AlN$_{3}$ScY in P3m1, #156, (0001) biaxial strain, ε = -1% / PBEsol / C33 453.7 GPa / C44 128.9 GPa / strain-induced change in total energy 3.442 meV/atom / mean in-plane stress σ$_{∥}$ (positive = tensile) -4.743 GPa / VRH Poisson's ratio 0.248 / polycrystalline longitudinal sound velocity 8.773 km s⁻¹
body-centered cubic niobium metal, at a pressure of 5 GPa / GFN1-xTB (tight binding) / V/N 18.3 Å3/atom; vs experiment: Nb (Im-3m) at ambient pressure: volume 18.07 Å³/atom (diffraction)
S$_{8}$VWZr$_{2}$, freestanding sheet / PBEsol (remark: not the ground state) / D(E) averaged from about 0.4 eV below to about 0.4 eV above E$_{F}$ 0.517 states/eV per atom / electron spin polarization in an energy window around E$_{F}$ 27.40 % / average two-dimensional elastic modulus E$_{2D}$ 76.49 N/m / mixing energy relative to isostructural ZrVS$_{4}$ and ZrWS$_{4}$ sheets -4.808 meV/atom
CaO$_{6}$SnTi$_{2}$ in Pmm2, #25 / PBE / V/N 13.7 Å3/atom
Sb$_{2}$SeTe$_{2}$, freestanding sheet, bilayer, 0° twist, Se atop Sb / PBE+D3(BJ) / bilayer E$_{bind}$ per unit area 0.377 J/m2
AuCoGaNb$_{5}$ in Fmmm, #69 / r2SCAN / density 9.83 g/cm³ / energy relative to competing phases 47 meV/atom / cohesive energy (E$_{coh}$) 5.58 eV/atom / electronic density of states at the Fermi level N(E$_{F}$) 0.92 per eV per atom
F$_{4}$IKO in P1, #1 / r2SCAN / ΔE$_{f}$ -1.87 eV/atom
Cl$_{2}$Ge$_{2}$Te in P$\bar{3}$m1, #164 / r2SCAN / E$_{g}$^dir (r2SCAN starting bands) 1.93 eV